How well do first-principles methods describe K2S (Fm-3m)?

Lattice constant a
- experiment: 7.391 Å (antifluorite)
- experiment: 7.39 Å (fluorite, X-ray diffraction)
- experiment: 7.393 Å (C1)
- calculated, vdW-DF2: 7.495 Å
- calculated, DFT-LDA: 7.188 Å
- calculated, BLYP: 7.567 Å
- calculated, DFT (PBEsol): 7.333 Å
- calculated, optB88-vdW: 7.355 Å
- calculated, r2SCAN+rVV10: 7.358 Å
- calculated, HSE06 hybrid DFT: 7.415 Å
- calculated, HSEsol: 7.33 Å
- calculated, rev-vdW-DF2: 7.37 Å
- calculated, DFT (PBE): 7.461 Å
- calculated, AM05: 7.407 Å
- calculated, BEEF-vdW: 7.522 Å
- calculated, B3LYP: 7.497 Å
- calculated, r2SCAN meta-GGA: 7.409 Å

Volume
- experiment: 33.65 Å³/atom (diffraction)
- calculated, PET-OMat (a learned potential that was trained on PBE), at its own relaxed structure and not DFT's: 34.74 Å³/atom
- calculated, r2SCAN+D4: 33.53 Å³/atom
- calculated, r2SCAN meta-GGA: 33.88 Å³/atom
- calculated, PET-MAD-S 1.6 (machine-learned potential): 33.58 Å³/atom
- calculated, RPBE: 36.93 Å³/atom
- calculated, DFT (PBEsol): 32.65 Å³/atom
- calculated, PBE0: 33.85 Å³/atom
- calculated, AM05: 33.87 Å³/atom
- calculated, DFT (PBE): 34.64 Å³/atom
- calculated, HSE06 hybrid DFT: 33.98 Å³/atom
- calculated, DFT-LDA: 30.95 Å³/atom
- calculated, r2SCAN0: 33.72 Å³/atom
- calculated, HSEsol: 32.82 Å³/atom
- calculated, revPBE+D3: 33.23 Å³/atom

Density
- experiment: 1.805 g/cm³ (C1 (antifluorite))
- calculated, HSE06 hybrid DFT: 1.8 g/cm³
- calculated, DFT (PBEsol): 1.869 g/cm³
- calculated, HSEsol: 1.86 g/cm³
- calculated, DFT-LDA: 1.962 g/cm³
- calculated, r2SCAN meta-GGA: 1.801 g/cm³
- calculated, DFT (PBE): 1.759 g/cm³
- calculated, r2SCAN+rVV10: 1.84 g/cm³

Heat capacity at 300 K
- experiment: 74.7 J/(mol K) (heat capacity, 298 K)
- experiment: 18.193 cal/(mol K) (heat capacity, 298 K)
- experiment: 74.68 J/(mol K) (heat capacity, 298.15 K)
- experiment: 75 J/(mol K) (heat capacity, 298 K)
- calculated, PET-OMAD-S (machine-learned potential): 75.63 J/(K mol K2S)
- calculated, DFT (PBEsol): 74.67 J/(K mol K2S)
- calculated, DFT-LDA: 73.92 J/(K mol K2S)

Formation energy
- experiment: -91 kcal/mol, or -1.32 eV/atom (formation enthalpy, 298 K)
- experiment: -380.7 kJ/mol, or -1.315 eV/atom (formation enthalpy, 298 K)
- calculated, vdW-DF-cx: -1.13 eV/atom
- calculated, SCAN: -1.279 eV/atom
- calculated, PBE0: -1.166 eV/atom
- calculated, DFT (PBEsol): -1.086 eV/atom
- calculated, HSE06 hybrid DFT: -1.149 eV/atom
- calculated, PET-MAD (a learned potential that was trained on r2SCAN), at its own relaxed structure and not DFT's: -1.283 eV/atom
- calculated, PET-OMAD-S (machine-learned potential): -1.086 eV/atom
- calculated, revPBE+D3: -1.165 eV/atom
- calculated, optB86b-vdW: -1.166 eV/atom
- calculated, DFT-LDA: -1.184 eV/atom
- calculated, rVV10: -1.181 eV/atom
- calculated, RPBE: -1.027 eV/atom
- calculated, r2SCAN meta-GGA: -1.264 eV/atom
- calculated, DFT (PBE): -1.077 eV/atom

Cohesive energy
- experiment: 2.89 eV per atom (heats of formation)
- calculated, AFQMC, on the r2SCAN+rVV10 structure: 2.84 eV/atom
- calculated, r2SCAN+rVV10: 2.91 eV/atom
- calculated, r2SCAN meta-GGA: 2.82 eV/atom
- calculated, diffusion Monte Carlo on cohesion (with LDA's fixed nodes): 2.83 eV/atom
- calculated, DFT (PBE): 2.68 eV/atom
- calculated, AFQMC on cohesion (with the RPA's size correction): 2.829 eV/atom
- calculated, diffusion Monte Carlo, on the r2SCAN+rVV10 structure: 2.88 eV/atom